DFT results

Crystal & Symmetry & System & Theory & Remark & Result & measured \\
\hline
AlC2P & I-42d & temperature: 300, grain: 20, mass of: Al, mass: 10.8 & Boltzmann equation in r2SCAN, with Al's mass set to 10.8 & - & wave-like tunneling fraction of the lattice thermal conductivity at 300 K from the Boltzmann transport equation in r2SCAN with the mass of one element altered 0.21 %; four-phonon scattering fraction for heat-carrying modes at 300 K from the Boltzmann transport equation with r2SCAN and an altered atomic mass for one element 1.4 %; phonon mean free path at 50% cumulative lattice thermal conductivity at 300 K (BTE, r2SCAN, one element's mass changed) 318.4 nm; lattice thermal conductivity along the a axis at 300 K from the Boltzmann transport equation in r2SCAN with the atomic mass of one element changed 279.77 W/m·K; b-axis lattice thermal conductivity at 300 K (BTE, r2SCAN) with the atomic mass of one element changed 279.77 W/m·K; lattice thermal conductivity along the c axis at 300 K (BTE, r2SCAN, one element's mass modified) 306.81 W/m·K & - \\
ammonium chloride phase III & - & - & r2SCAN0 & - & calculated bandgap energy 7.60 eV & - \\
Zn5RuZr & P4/mmm & - & DFT-LDA & - & density of states within about 0.2 eV of the Fermi energy 0.660 states/eV per atom & - \\
Ta4WGeB2 & I4/mcm & - & r2SCAN meta-GGA & - & heat of formation -0.66 eV atom⁻¹ & - \\
Pt6Zn2B & Fm-3m & - & r2SCAN meta-GGA & - & V_zz(Zn) 0.00 ×10²¹ V/m²; V_zz(B) 0.00 ×10²¹ V/m² & - \\
TlLiS & P4/nmm & Ni_Li & r2SCAN+rVV10 with HSE06 band edges & - & ZPL for capture of a valence-band hole (initial charge state 0) 1.13 eV; lattice relaxation energy for hole capture by the 0 charge state 0.91 eV; average phonon energy for hole capture in charge state 0 18 meV; lower bound on the Huang–Rhys factor S for hole capture in charge state 0 51.1; classical barrier height E_b for nonradiative h⁺ capture at q = 0 0.01 eV & - \\
Ag3ClF4 & Cc & - & r2SCAN meta-GGA & - & E_hull 16 meV per atom; energy of cohesion 2.82 eV atom⁻¹; crystal density 5.35 g/cm³ & - \\
melt-quenched amorphous 44.2TiO2-39.5ZrO2-16.3Ta2O5 (mol%) & - & - & r2SCAN with HSE06's shift & a learned potential made the glass & calculated optical band gap (Tauc) 4.27 eV; RI at 633 nm 2.248 & - \\
BABF & P6_3/m & T/K = 300 & r2SCAN meta-GGA & - & intragrain lattice thermal conductivity along a for a grain size of 100 nm 2.6 W/m·K; grain-interior phonon thermal conductivity parallel to b at 100 nm grain size 2.6 W/m·K; grain-interior phonon thermal conductivity parallel to c at 100 nm grain size 1.9 W/m·K & - \\
GeBi2Te4 & I-4m2 & - & GGA-PBEsol & - & average volume per atom 32.4 Å^3/atom & GeBi2Te4 (R-3m): volume 29.61 Å³/atom (diffraction) \\
ordered Mg2PtGe0.5Si0.5 & P-6m2 & - & r2SCAN meta-GGA & - & distance between the nearest platinum and germanium atoms 2.50 angstrom; distance between the nearest platinum and silicon atoms 2.50 angstrom; shortest Mg–Mg distance 2.80 angstrom; distance between the nearest magnesium and platinum atoms 2.83 angstrom & - \\
SrScPuO6 & P-31c & - & r2SCAN meta-GGA & - & effective mass of electrons in the (001) plane 19 m_0; electron mass parallel to the c-axis 28 m_0 & - \\
In3AsS6 & C2/c & - & r2SCAN+rVV10 & - & average volume per atom 23.7 Å^3/atom & - \\
CeRa2S4 & Pbam & - & HSE06 hybrid DFT & - & calculated E_g^dir 2.38 eV; calculated fundamental gap including spin–orbit effects 2.25 eV; calculated SOC-corrected minimum direct gap 2.29 eV & - \\
Sc6MgRh5 & Immm & - & r2SCAN meta-GGA & - & Sc 3d PDOS per atom integrated over occupied states 1.8; normalized first moment of the occupied Sc 3d projected density of states about E_F -2.32 eV; Rh 4d PDOS per atom integrated over occupied states 8.4; normalized first moment of the occupied Rh 4d projected density of states about E_F -2.80 eV & - \\
AgLaBaTe3 & P2_1/m & - & r2SCAN+rVV10 & - & E_hull 24 meV per atom; energy of cohesion 4.39 eV atom⁻¹; crystal density 5.96 g/cm³; ΔE_f with SOC -1.531 eV atom⁻¹ & - \\
tetragonal double perovskite strontium iron niobate & - & - & r2SCAN+U & - & splitting between the top valence band and the next same-spin band 0.00 eV & - \\
KLuS2(0001) (R-3m) on an InSb(110) (F-43m) substrate & - & - & r2SCAN+rVV10 & - & work of interfacial separation 0.24 J/m2; shortest interatomic distance across the interface 3.49 angstrom; potential step due to the interface dipole -2.41 eV & - \\
TaScMg2O6 & R3 & Zr_Sc, substituted fraction x = 1/4 & HSE06 hybrid DFT & doubtful: it includes the strain energy of another functional's geometry & substitution energy E_sub 2.29 eV & - \\
PbCdSSe & R3m & keeping the MgPbSSe lattice & GGA-PBEsol & - & lowest zone-center optical phonon frequency (negative if imaginary) 72.41 cm-1 & - \\
Cs3MnO3 & P-1 & - & r2SCAN+U & - & magnetic moment per atom 0.00 Bohr magnetons per atom & - \\
Rh2VCa & P4/mmm & - & r2SCAN meta-GGA & metallic, and in good metals electrons carry most of the heat & B/G ratio 2.37; speed of longitudinal sound waves 5.09 km/s; S-wave velocity V_S 2.64 km/s; Debye velocity 2.96 km/s; Θ_D 346 K; minimum lattice thermal conductivity 0.89 W/m·K & - \\
SrLaScO4 & Cmc21 & - & HSE06 hybrid DFT & - & calculated E_g^dir 5.40 eV; calculated fundamental gap including spin–orbit effects 5.40 eV & - \\
CsCl-type cesium iodide & - & - & BLYP & - & effective isotropic shear modulus μ 3.54 GPa; effective isotropic Young modulus Y 9.23 GPa; Poisson's ratio (polycrystalline average) 0.305; elastic modulus C11 18.6 GPa; elastic modulus C12 2.5 GPa; elastic modulus C13 2.5 GPa & shear modulus 7.4 GPa (298 K, Hill average of single-crystal elastic constants, ultrasonic), Young's modulus 18 GPa (cubic, polycrystal, 293 K), Poisson's ratio 0.255 (CsCl type, 286 K, Hill average from single-crystal constants, ultrasonic pulse), C11 24.6 GPa (CsCl structure, 298 K, adiabatic), C12 6.61 GPa (CsCl type, single crystal, 298 K) \\